Simulation summary

[rev-vdW-DF2] GaP (gallium monophosphide) (No. 194): bulk modulus = 39 GPa [observed: GaP (cubic, F-43m): bulk modulus = 89 GPa]
[PET-OMAD-S (machine-learned potential)] ordered InSb0.75As0.25 (No. 215): bulk modulus = 43 GPa
[PET-OMAD-S (machine-learned potential)] Y4Bi3As (Pm-3m): bulk modulus = 63 GPa
[revPBE] ordered Zr0.75Hf0.25 (No. 221): bulk modulus = 91 GPa
[PET-OMAD-S (machine-learned potential)] KSnP (P63mc): bulk modulus = 30 GPa
[r²SCAN] KAuSb (P63/mmc): bulk modulus = 33 GPa
[r²SCAN] CsNa11Th6F36 (No. 146): bulk modulus = 44 GPa
[r²SCAN] CaYHfB6 (P6mm): bulk modulus = 173 GPa
[GGA-PBE] Ba2PbTiO6 (Fm-3m): bulk modulus = 131 GPa
[r²SCAN] Tl2PtCl6 (thallous chloroplatinate) (No. 225): bulk modulus = 19 GPa
[PET-OMAD-S (machine-learned potential)] CsBr (Pm-3m), on the lattice of CsCl: bulk modulus = 29 GPa [observed: unstrained CsBr (CsCl structure, Pm-3m): bulk modulus = 15.9 GPa (298 K, adiabatic)]
[PET-MAD-S 1.6 (machine-learned potential)] Cd3ZnS2TeSe (No. 6), 1/1 SL: bulk modulus = 53 GPa
[r²SCAN] TiNbSe2 (No. 164): bulk modulus = 138 GPa
[GGA-PBE] NaCl-type hafnium(IV) carbide: bulk modulus = 241 GPa [observed: bulk modulus = 241 GPa (298 K)]
[GGA-PBEsol] Co2ZrSi2 (No. 139), P = 10 GPa: bulk modulus = 243 GPa
[PET-OMAD-S (machine-learned potential)] rock-salt ScSb (Fm-3m): bulk modulus = 68 GPa [observed: bulk modulus = 58 GPa (powder, synchrotron X-ray diffraction under pressure)]